Calculated properties

kermesite (Sb2OS2) [P-1], S vacancy, site 2i at 0.49 0.31 0.2 by r2SCAN+rVV10 with HSE06 band edges (remark: further charges may be stable) -> (0/2+) thermodynamic transition level above the valence band edge 1.11 eV, (0/2+) thermodynamic transition level below the conduction band edge 0.85 eV
K2P2S7Sm [#5] by r²SCAN -> powder d_eff 3.58 pm/V, maximum SHG coefficient d for parallel pump and harmonic polarizations 5.75 pm/V, Miller's delta 0.119 pm/V
Pb2O3 (lead sesquioxide) [#14], under 12 GPa pressure by r²SCAN -> volume 14.1 Å³/atom; vs measured: Pb2O3 (P21/c) at ambient pressure: volume 15.28 Å³/atom (diffraction)
Ba6Mg5Sr [#71] by r²SCAN -> interband ε_2 at 3 eV 7.5, interband ε_2 at 5 eV 1.8
GaHNaP [#186] by PBEsol -> lowest Γ-point phonon frequency excluding acoustic modes (imaginary reported as negative) 58.16 cm⁻¹, photon energy at which the absorption coefficient reaches 10 μm⁻¹ 2.776 eV, reflectance R at λ = 589 nm 27.78 %, real part of the complex refractive index at 589 nm 3.229, extinction coefficient k at 589 nm 0.007, real part of the complex refractive index at 193 nm 1.749
Gd2MgGe2 [P4/mbm] by r²SCAN -> E_f -0.84 eV/atom
Co6PtGe4 [P3m1], +3% biaxial strain in the (0001) plane, other dimensions held by r²SCAN -> total magnetic moment per atom 0.69 μ_B/atom
Rb2ThRe2N6 [C2/m] by r²SCAN -> principal component of the electric field gradient at the rubidium site 3.65 ×10²¹ V/m², asymmetry parameter η of the Rb EFG tensor 0.22, magnitude of e²qQ/h at the Rb site 11.8 MHz, highest-frequency Rb NQR line 5.94 MHz, principal component of the electric field gradient at the thorium site 13.6 ×10²¹ V/m², asymmetry parameter η of the Th EFG tensor 0.57
Sr3SiO5 (tristrontium silicate) [#140] by r²SCAN -> 3p-projected electron count per Si site in the occupied bands 0.9, DOS-weighted average of E − E_VBM over occupied Si 3p states -4.60 eV, 2p-projected electron count per O site in the occupied bands 5.3, DOS-weighted average of E − E_VBM over occupied O 2p states -2.56 eV
GaInSc4Zn2 [#166], (0001) surface plane, outermost layer a half-occupied layer of In, subsurface Sc by r²SCAN -> surface energy σ 1.46 J/m²
non-crystalline Si0.66Al0.17B0.17O0.66N0.78 by r2SCAN+rVV10 (remark: a learned potential made the glass) -> density 2.694 g/cm3, modulus of elasticity 151.658 GPa, avg. CN of cations 3.822, average nearest-neighbor bond length 1.681 Å, per-atom formation energy -1.838 eV/atom
As2MnSe4 [#166] by r2SCAN+rVV10 -> interlayer slip barrier per unit area 1.77 meV Å⁻², interlayer sliding barrier (at the harder gap if there are two) 1.77 meV Å⁻²
Ag3Co2Ir3 [#38], in the unit cell of Co2Ag3Cu3 by HSE06 -> DOS near E_F (about ±0.2 eV) 0.380 states/eV per atom, spin polarisation near the Fermi level -28.15 %, largest single-site spin moment (m_max) 2.316 μB
F6SnSr [#166] by r²SCAN -> E_above_hull 23 meV per atom, energy of cohesion 4.60 eV/atom, density 4.84 g/cm3, formation energy per atom including spin-orbit coupling -3.308 eV/atom
Ba3N2 [R-3c] by r²SCAN -> modulus of rigidity 11 GPa, modulus of elasticity 30 GPa
copper aluminate spinel by r2SCAN+D3(BJ)-ATM (remark: doubtful: the cell's symmetry or starting geometry may have kept it from a lower structure) -> E_f -2.52 eV/atom; vs measured: formation enthalpy -1823 kJ/mol, or -2.6984 eV/atom (298 K)
C3HfTi2 [#164] by r²SCAN -> E_f -0.97 eV/atom
AlCa2Ge4Ni3 [#115] by r²SCAN -> absorption cross section per unit volume of a small sphere in water from 400 to 700 nm 21 μm²/μm³, absorption cross section per unit volume of a small sphere in water from 700 to 1350 nm 7.2 μm²/μm³
Co3Pt [#139] by r²SCAN -> absorption cross section per unit volume of a small sphere in water from 400 to 700 nm 13 μm²/μm³, absorption cross section per unit volume of a small sphere in water from 700 to 1350 nm 3.6 μm²/μm³
Co3NiSe4 [#215] by r²SCAN -> Ni 3d contribution to N(E_F) in states per eV per Ni atom 0.50, Co 3d contribution to N(E_F) in states per eV per Co atom 0.45, Se 4p contribution to N(E_F) in states per eV per Se atom 0.17
Mg4SiSn [#123] by r²SCAN -> E_above_hull 20 meV per atom, energy of cohesion 2.67 eV/atom, density 2.88 g/cm3, formation energy per atom including spin-orbit coupling -0.213 eV/atom
Al3BNP3 [#8] by vdW-DF3-opt2 -> calculated smallest direct gap 0.168 eV
dimolybdenum nitride (001) on a strontium sulfide (100) substrate, lattice match 2 by r2SCAN+rVV10 with HSE06 band edges (remark: this method failed a lab check: a barrier's change between two metals on one substrate) -> Schottky barrier to the conduction band 0.472 eV, Schottky barrier to the valence band 2.94 eV
Pnma SrCaSn(100) on P63mc ZnO(10-10) by r2SCAN+rVV10 with HSE06 band edges -> valence band offset E_v(film) − E_v(substrate) 2.72 eV, conduction band offset E_c(film) − E_c(substrate) 0.816 eV
BFeY2 [#160] by r2SCAN+rVV10 -> Fe magnetic moment 1.66 μB, B magnetic moment -0.08 μB
orthorhombic perovskite strontium stannate [#62] by r²SCAN -> E_f -2.48 eV/atom
cubic BaSnO3 [Pm-3m] by r²SCAN -> density 7.16 g/cm3, energy above the lowest-energy combination of other phases -36 meV per atom, energy of cohesion 5.23 eV/atom; vs measured: density 7.24 g/cm³ (cubic, 298 K)
InLaOSe2 [#129], (1 0 0) surface plane, 6.1 Å thin film by HSE06 -> surface energy σ 0.62 J/m²
AmMg3P3 [#194] by r²SCAN -> ε_1 at 633 nm 5.9, imaginary part of the dielectric function at 633 nm 3.5
Ca4N5Tc [#79] by r²SCAN -> E_above_hull 1 meV per atom, energy of cohesion 4.78 eV/atom, density 3.95 g/cm3
GaS3Si [#162], 600 K by r2SCAN+rVV10 -> median group speed of heat-carrying modes in the direction of poorest heat conduction 2.3 km/s, τ_median of heat carriers along the axis of smallest κ 18 ps
Pb2IrBiO6 [R-3] by LDA -> DOS near E_F (about ±0.2 eV) 0.502 states/eV per atom